TaLi4O5 (I4/m, No. 87), (101) facet, top layer O, then Li, O and Ta
functional: r2SCAN
work function: 7.24 eV

Cs2Pt3S4 (Fmmm)
functional: r²SCAN+rVV10
hull distance: 0.0 meV per atom
cohesion energy: 4.46 eV atom⁻¹
crystallographic density D_x: 6.90 g/cm3
heat of formation with spin-orbit effects included: -0.858 eV atom⁻¹

C9H16Cl2NO8Pr (P-1)
functional: r²SCAN+rVV10 shifted to the HSE06 gap
remark: 4f levels left out
lowest photon energy with direct absorption coefficient α_dir ≥ 1 μm⁻¹: 4.39 eV
theoretical absorption onset energy minus bandgap: 0.01 eV
lowest photon energy with direct absorption coefficient α_dir ≥ 10 μm⁻¹: 4.60 eV
direct absorption coefficient at 589 nm: 0.00 per μm
ideal solar cell efficiency for a 0.5 μm thick absorber with direct absorption only: 0.0 %

C13H11BrO2S (P-1, No. 2)
functional: HSE06
theoretical VBM–CBM gap: 4.04 eV

hexagonal GaN(10-10)/MgGeAs2(100) junction
functional: r²SCAN+rVV10 with HSE06 band edges
VBM of GaN relative to MgGeAs2: -1.23 eV
CBM of GaN relative to MgGeAs2: 0.46 eV

Au5MnY3 (R-3, No. 148)
functional: r2SCAN
Δa/a_0 in percent at a ΔV/V_0 of 1%: 0.34
per cent change in c-axis length for a unit-cell volume change of 1 per cent: 0.33

Bi3MgBa2 (Pnma, No. 62)
functional: r²SCAN+rVV10
theoretical band gap with SOC: 0.00 eV

β′-AlNi2Ti
functional: WC
N(E) within ~0.2 eV of E_F: 0.858 states/eV per atom
average Fermi velocity: 3.083 10⁵ m/s

ZnSc7N8 (Fm-3m), element: Sc
functional: r²SCAN, with a core hole
average Sc 2p3/2 binding energy (core-hole method): 397.84 eV
range of Sc 2p3/2 core-level binding energies across sites: 0.43 eV

Rh4SrSi3 (P4/mmm, No. 123)
functional: r2SCAN
distance between the nearest rhodium and silicon atoms: 2.33 Å
distance between the nearest strontium and silicon atoms: 3.23 Å

BaCu2GeS4 (P3121), on the r2SCAN structure
functional: HSE06
theoretical VBM–CBM gap: 2.39 eV
measured: band gap 2.47 eV (powder)

hexagonal InYO3 (P63cm, No. 185), O-site vacancy, site 6c at 0.31 0 0.1
functional: HSE06
remark: further charges may be stable
full width at half maximum of the emission band at 300 K for hole capture at charge +1: 0.63 eV

SnAg4Ca2Ge3 (Amm2, No. 38)
functional: PBEsol
formation energy: -0.34 eV atom⁻¹

Eu2CdAs2 (Cmc21)
functional: r²SCAN+rVV10
V_zz at the Cd nucleus: 5.30 ×10²¹ V/m²
η_Q(Cd): 0.62

MnFr2Br4 (P21/m, No. 11)
functional: r²SCAN+U+rVV10 shifted to the HSE06 gap
refractive index at 589 nm for light polarized along b: 1.77
n (λ = 589 nm, E at 55° to a): 1.78
RI at 589 nm (34° from the c axis): 1.78

ottemannite Sn2S3
functional: DD-RSH-CAM with spin-orbit coupling
theoretical VBM–CBM gap: 1.10 eV
measured: band gap 1.15 eV (powder, optical measurement)